r2SCAN run on Sr₂Zn₂SnN₄ (R-3m, #166) finished: net magnetization = 0.00 μ_B/atom
r2SCAN run on BaCu₄O₅ (C2/m, #12) finished: net magnetization = 0.00 μ_B/atom
r²SCAN+rVV10 run on Sn₄SbSe₇ (Cm, #8) finished: net magnetization = 0.00 μ_B/atom
r²SCAN+D4 run on titanium (R-3m, #166) finished: net magnetization = 0.00 μ_B/atom
WC run on θ-manganese mononitride finished: net magnetization = 0.00 μ_B/atom
r2SCAN run on CoNi (C2/m) finished: net magnetization = 1.29 μ_B/atom [lab value: CoNi (alloy, Fm-3m): saturation moment per atom = 1.235 μB (magnetic induction)]
PBEsol run on wolframite-type InVO4 (P2/c) finished: net magnetization = 0.00 μ_B/atom
r2SCAN run on Sr₂PbPuO₆ (P2₁/c, #14) finished: net magnetization = 0.00 μ_B/atom